DFT results

According to r²SCAN+rVV10 and r²SCAN, SnSiS3 (P2_1/c) has an electron Frohlich coupling of 2.25, an electron polaron binding of 57 meV, an electron polaron mass of 1.4 m_e, a hole Frohlich coupling of 2.81, a hole polaron binding of 73 meV and a mean longitudinal polar phonon of 25 meV.
According to r²SCAN+rVV10, Rb2CuBr2Cl4 (I4/mmm) has a distance to the next valence band of its spin of 0.57 eV.
According to r2SCAN meta-GGA, Co2ZrGe(210) surface (Fm-3m) has a work function of 3.75 eV.
According to r²SCAN+U, CaMnF4 (I4/mcm) has an energy above hull of 24 meV/atom and a density of 3.73 g/cm³.
At the r2SCAN meta-GGA level, SrCaGa2Al2 (P-3m1) shows a width of hyperbolic range of 0.00 eV and a mean interband ε2 from 800 to 2500 nm of 24.
According to r2SCAN meta-GGA, Sc4MgPd5 (P4/mmm) has an elastic constant (C11) of 159 GPa, an elastic constant (C12) of 97.8 GPa, an elastic constant (C13) of 91.9 GPa, an elastic constant (C33) of 165 GPa, an elastic constant (C44) of 44.7 GPa and an elastic constant (C66) of 50.1 GPa.
At the r²SCAN+rVV10 level, Ru(0001) on HfSiO4(101) (zircon structure) (remark: this method failed a lab check: a work of adhesion's change between two substrates) shows a work of separation of 1.39 J/m², a work of adhesion (at most twice the metal's surface energy) of 1.39 J/m² and a contact angle of 125 degrees.
According to r2SCAN meta-GGA, ThTi2O6 (C2/m) has an energy of formation of -3.62 eV per atom. Measurements on it find a formation enthalpy of -3097 kJ/mol, or -3.566 eV/atom (298 K, oxide melt drop solution calorimetry).
At the GGA-PBEsol level, ordered ZnGa0.5Al0.5 (C2/m) (+1.2% biaxial strain in the (001) plane) (remark: doubtful: the k-mesh, or the interpolation on it, may be too coarse) shows a density of states within about 0.2 eV of the Fermi level of 0.311 states/eV per atom and a mean Fermi velocity of 13.37 10⁵ m/s.
At the a learned potential level, amorphous Si63Mg37 oxynitride with 21% N shows a density of 2.669 g/cm³, a number density of 80.103 atoms/nm³ and a mean coordination of the cations of 4.282.
At the r2SCAN meta-GGA level, Ba2AlSbO6(100) surface (Fm-3m) (Ba2O2-terminated, with AlSbO4 beneath, from the bulk band edges) shows a surface electron affinity of 1.12 eV.
According to r²SCAN with HSE06 band edges, the point defect H_i in orthorhombic ZnSb (Pbca) has a transition level above valence band (+1/-1) of 0.17 eV and a transition level below conduction band (+1/-1) of 0.45 eV.